Calculated properties

- SrZn2Si2 in I4/mmm: r²SCAN energy above hull (E_hull) 0.0 meV per atom, cohesive energy 3.18 eV/atom, electronic density of states at the Fermi level N(EF) 0.16 per eV per atom, bare Sommerfeld coefficient 1.85 mJ/(mol K²), ρ_calc 4.80 g/cm3
- MnCo2 in Fd-3m, #227: r²SCAN energy above hull (E_hull) 66 meV per atom, cohesive energy 4.31 eV/atom, electronic density of states at the Fermi level N(EF) 0.82 per eV per atom, bare Sommerfeld coefficient 5.82 mJ/(mol K²), ρ_calc 7.80 g/cm3
- TlErS2 in R-3m, #166: r²SCAN+rVV10 CV at 50 K 40.0 J/(mol K), CV at 100 K 67.6 J/(mol K), CV at 200 K 88.8 J/(mol K), CV at 298 K 94.4 J/(mol K), CV at 600 K 98.4 J/(mol K), CV at 1000 K 99.2 J/(mol K)
- Ga2Si2O7 in C2/c, #15: r²SCAN, harmonic, at constant volume harmonic heat capacity CV at 298 K (r2SCAN) 178 J/(mol K)
- ScPdGe in P-62m, #189: r²SCAN energy above hull (E_hull) 0.0 meV per atom, cohesive energy 4.98 eV/atom, electronic density of states at the Fermi level N(EF) 0.59 per eV per atom, bare Sommerfeld coefficient 4.14 mJ/(mol K²), ρ_calc 7.25 g/cm3 [experimental value: Sommerfeld coefficient 6.39 mJ/(mol K²) (from 1 to 5 K, from the heat capacity, on a polycrystal)]
- wurtzite-derived CdGeN2: r²SCAN CV at 50 K 14.8 J/(mol K), CV at 100 K 33.2 J/(mol K), CV at 200 K 58.0 J/(mol K), CV at 298 K 73.6 J/(mol K), CV at 600 K 91.2 J/(mol K), CV at 1000 K 96.4 J/(mol K)
- Sc2AsTe in P63/mmc, #194: r²SCAN+rVV10, harmonic, at constant volume harmonic heat capacity CV at 298 K (r2SCAN) 93.6 J/(mol K)
- YCoC2 in Amm2: GGA-PBEsol lowest Γ-point phonon frequency excluding acoustic modes (imaginary reported as negative) 194.5 1/cm, coefficient of linear expansion at 300 K averaged over the three principal axes 6.889 ×10⁻⁶ K⁻¹, average Grüneisen parameter at 300 K 1.344, constant-pressure heat capacity at 300 K 74.92 J/(mol K), entropy at 298.15 K 74.72 J/(mol K)
- Fe2S3N in C2/m, #12, C2/m order with 0% unlike pairs: PBEsol+DMFT coefficient of the T-linear term in the electronic heat capacity 28.302 mJ/(mol K²)
- Hf5P6 in C2/m: r²SCAN energy above hull (E_hull) 25 meV per atom, cohesive energy 6.04 eV/atom, electronic density of states at the Fermi level N(EF) 0.29 per eV per atom, bare Sommerfeld coefficient 7.5 mJ/(mol K²), ρ_calc 8.47 g/cm3, ΔEf with SOC -1.295 eV/atom
- Sr3In2P4 in Pnnm: r²SCAN+rVV10 S_vib(50 K) 36.0 J/(mol K), S_vib(100 K) 108.0 J/(mol K), S_vib(200 K) 225.9 J/(mol K), S_vib(298 K) 306.9 J/(mol K), S_vib(600 K) 458.1 J/(mol K), S_vib(1000 K) 572.4 J/(mol K)
- V2Si in I4/mcm, #140, on the lattice of Mo2Si: PBEsol+DMFT coefficient of the T-linear term in the electronic heat capacity 11.121 mJ/(mol K²)
- ScMo2B6 in P6/mmm, #191: PBEsol+DMFT coefficient of the T-linear term in the electronic heat capacity 12.879 mJ/(mol K²)
- Si–Mg–La–O–N glass (28.8 at.% Si, 7 at.% Mg, 3.1 at.% La, 44.6 at.% O and 16.5 at.% N): r²SCAN+rVV10 (remark: a learned potential made the glass) vibrational contribution to the entropy at 300 K 1.68 k_B per atom, zero-point energy per atom 98.0 meV per atom
- Sr2AuIn in P4/mmm, #123: r²SCAN energy above hull (E_hull) 58 meV per atom, cohesive energy 2.99 eV/atom, electronic density of states at the Fermi level N(EF) 0.66 per eV per atom, bare Sommerfeld coefficient 6.20 mJ/(mol K²), ρ_calc 6.63 g/cm3, ΔEf with SOC -0.634 eV/atom
- VRu2WN4 in P3m1, #156: PBEsol+DMFT coefficient of the T-linear term in the electronic heat capacity 17.952 mJ/(mol K²)